Calculated properties

w-BN (space group P6₃mc, No. 186), +2% biaxial strain parallel to (101̄0), zero out-of-plane strain | non-SCC DFTB (tight binding) | min. optical phonon freq. at Γ (imag. as negative): 446.0 cm-1
LaAgSi₂ (space group Cmcm, No. 63) | r2SCAN meta-GGA | theoretical density: 6.13 g/cm^3 | energy relative to competing phases: -3 meV per atom | electronic DOS g(EF): 0.25 per eV per atom
Mg₃MnS₄ (space group P4̄3m, No. 215) | r2SCAN+rVV10 | magnetic moment: 0.00 μ_B/atom
MgZrSe₂ (space group P6₃/mmc, No. 194) | HSE06 hybrid DFT | theoretical lowest direct bandgap: 1.28 eV
CsK₂CrO₄ (space group I4̄2m, No. 121) | r2SCAN+U | V/N: 19.7 Å³/atom
GaAlN₂ (space group R3m, No. 160), -0.5% uniaxial deformation along [11̄00] | mBJ | theoretical Eg: 3.73 eV
Pt₂SSe₃ (space group Pm, No. 6), sheet, 1-layer-thick film | DFT-LDA | theoretical minimum direct band gap: 1.510 eV
ferroelectric NaNO₂ | GGA-PBE | bulk modulus B: 24 GPa; vs experimental value: bulk modulus 21.9 GPa (single crystal, diamond-anvil single-crystal XRD)
Cs2NiO3 (space group Cmcm) | r2SCAN+U | theoretical density: 5.37 g/cm^3 | energy relative to competing phases: 129 meV per atom
MnAl₂C₂ (space group P2/c, No. 13) | r2SCAN meta-GGA | V/N: 11.4 Å³/atom
trigonal Bi₂Ge₂Te₅ | r2SCAN+D4 | theoretical density: 6.98 g/cm^3 | electronic DOS g(EF): 0.06 per eV per atom; vs experimental value: density 7.244 g/cm³ (trigonal, from X-ray cell)
V₃CdN (space group Pm3̄m, No. 221), at the lattice parameters of Ni₃CdN | PET-OMat-S (machine-learned potential) | longitudinal wave velocity of the polycrystalline aggregate: 7.304 km s⁻¹ | isotropic aggregate VS: 3.259 km s⁻¹ | Debye temperature (elastic): 486.0 K
Sr₂Ge₂Bi (space group Cmmm, No. 65) | PBEsol with the coupling to phonons | Sommerfeld constant γ: 7.88 mJ/(mol K²)
Ca₂YCd₂ (space group P4/mbm, No. 127) | r2SCAN meta-GGA | formation energy per atom: -0.22 eV/atom
Sb₂O₂(SO₄) (space group C2/c, No. 15) | HSE06 hybrid DFT | theoretical lowest direct bandgap: 5.13 eV
Rb₂CrF₄ (space group P2₁/c, No. 14) | r2SCAN+U+rVV10 (remark: the magnetic order is undecided) | magnetic moment: 0.57 μ_B/atom
NiPd₄GaAs (space group P4/mmm, No. 123) | r2SCAN meta-GGA | V/N: 14.8 Å³/atom
GaB₂F₇ (space group C2, No. 5) | r2SCAN+rVV10 | theoretical Eg: 5.29 eV
Ni3Sn2S2 (space group R-3m), on the lattice of Rh3Sn2S2 | GGA-PBEsol | mean nearest-neighbour (NN) spacing: 2.345 Å | average Ni-site bond length (2 nearest neighbors): 2.171 Å
vacancy-ordered double perovskite Rb2TeBr6 (space group Fm-3m) | rev-vdW-DF2 | V/N: 34.4 Å³/atom
Zr3Ni3Sb4 (space group I-43d) | r2SCAN meta-GGA | V/N: 18.8 Å³/atom; vs experimental value: volume 18.60 Å³/atom (295 K, diffraction)
ScZnSb (space group F-43m) | PET-OMat-S (machine-learned potential) | min. optical phonon freq. at Γ (imag. as negative): 105.8 cm-1
MoAlB₄ (space group P3̄m1, No. 164) | r2SCAN meta-GGA | V/N: 9.1 Å³/atom
MgCN2 (space group R-3m), +2.4% biaxial strain in the (0001) plane | GGA-PBE | E_strained − E_unstrained: 6.402 meV per atom | average in-plane stress (tensile positive): 3.649 GPa
TiVMnFe (110) surface (space group P4mm, No. 99), 6.1 Å thick layer | GGA-PBEsol (remark: doubtful) | WF: 4.67 eV
KTaSe3 (space group Pm-3m) | r2SCAN meta-GGA | N(E) within ~0.2 eV of EF: 0.384 states/eV per atom
LaGdAc₂O₆ (space group C2/m, No. 12) | r2SCAN meta-GGA (remark: the magnetic order is undecided) | maximum local magnetic moment: 6.84 μ_B | saturation magnetization: 0.00 T | energy change from FM to the most stable non-FM ordering: 0.0 meV per magnetic atom
Cu₃P (space group P6₃/mmc, No. 194) | r2SCAN+rVV10 | magnetic moment: 0.00 μ_B/atom
Sr₃CaSb₂O₉ (space group P3̄m1, No. 164) | r2SCANh | theoretical Eg: 3.23 eV
CsNa2PS4 (space group I-42m) | r2SCAN+rVV10 | theoretical Eg: 2.99 eV
UAl4 (space group Imma) | r2SCAN meta-GGA | magnetic moment: 0.00 μ_B/atom
Pr2CoScO6 (space group P21/c) | r2SCAN meta-GGA | formation energy per atom: -3.13 eV/atom